DFT results

Formula	Space group	experimental value	Functional	Formation energy [eV/atom]
Na₃Sc₂PuS₆	C2/m, #12	-	r2SCAN	-2.0
NiCoSn₈	C222, #21	-	r2SCAN	0.0
Sc₅Sb₃N	P6₃/mcm, #193	-	r2SCAN	-1.2
BaMoF6	P-1	-	r2SCAN+U	-3.4
Sc₃SbP	Pmmn, #59	-	r2SCAN	-1.2
AgPdO₂	I4₁22, #98	-	r2SCAN	-0.4
Ba₃La₂Sb₄	Pnma, #62	-	r2SCAN	-1.4
B₃C₃N₂	P4̄m2, #115	-	r2SCAN	-0.5
SiO₂	Cmcm, #63	SiO2 (low quartz (α-quartz), P3121): formation enthalpy -910.9 kJ/mol (298 K)	r2SCAN	-3.0
BaSr₂F₈	Cm, #8	-	r2SCAN	-3.4
Ti₂FeIr₂CuGa₂	P4̄m2, #115	-	r2SCAN	-0.6
Ba5Pt	Cm	-	r2SCAN	-0.3
Rb₂Hg₆S₇	P4₂nm, #102	-	r2SCAN+rVV10	-0.5
RbCaRhF6	F-43m	-	RPA@r2SCAN	-2.6
NdPt4In	F-43m	-	r2SCAN	-0.9
ScTiSi	P4/nmm, #129	-	r2SCAN	-0.7
CoNi₄Rh₂Ir	P2/m, #10	-	r2SCAN	0.0
Ca₂Ti₂SnO₈	C2/m, #12	-	r2SCAN+rVV10	-3.1
MgCo	P4/nmm, #129	-	r2SCAN	0.1
TiNi₂Ga₂	Pmmn, #59	-	r2SCAN	-0.5
Ir₃S₈	R3̄, #148	-	PET-OMAD-S (machine-learned potential)	-0.4
RhGa₃	P4₂/mnm, #136	formation enthalpy -179 kJ/mol (by direct synthesis calorimetry)	vdW-DF3-opt2	-0.4
CdI2-type ZrSe₂	-	-	r2SCAN+D3	-1.6
B1 CdO	-	formation enthalpy -61.7 kcal/mol (monteponite, 298 K)	HSEsol	-1.1
Ti₁₀BBi₆	P3̄1m, #162	-	r2SCAN	-0.3
LaPd₂P₂	I4/mmm, #139	-	r2SCAN	-1.1
C₁₃H₁₄AgF₃N₂O₅S	P1̄, #2	-	r2SCAN+rVV10	-0.4
BiOS	P-1	-	r2SCAN+rVV10	-1.0
KFeHBP2O9	P-1	-	r2SCAN+U	-2.3
Ni9Ge2As	P4/mmm	-	r2SCAN	-0.2
Zn3GaO3N	P3m1	-	r2SCAN	-1.4
SiTe	R3m, #160	-	r2SCAN+rVV10	0.2